First-principles data

PtNb2S4Se2 (space group C2/m), atomically thin sheet, 1 layer thick | rVV10 | formation energy: -0.77 eV/atom
Sc6RhIn3 (space group P21/m) | r2SCAN meta-GGA | electrons per atom (filled shells, In 5p): 2.6 | band centre from the Fermi level (filled shells, In 5p): -2.36 eV
Sc2NiCu3 (space group R-3m) | r2SCAN meta-GGA | calculated band gap: 0.00 eV
Sc4Mg2Zr (space group Cmmm) | r2SCAN meta-GGA | quadrupole coupling size (Zr): 8.33 MHz | highest NQR line (Zr): 2.27 MHz
FrGd2F7 (space group Cmmm) | HSE06 hybrid DFT | calculated band gap: 8.35 eV
Y3Bi (space group P42/n) | r2SCAN+rVV10 | volume: 30.9 Å³/atom
orthorhombic LaScO3 (space group Pnma), +0.8% biaxial strain in the (001) plane | r2SCAN+SOC | volume: 13.4 Å³/atom [measured: unstrained LaScO3 (Pnma): volume = 13.31 Å³/atom (diffraction)]
AcHO (space group F-43m), (211) surface | r2SCAN meta-GGA | surface energy: 0.96 J/m2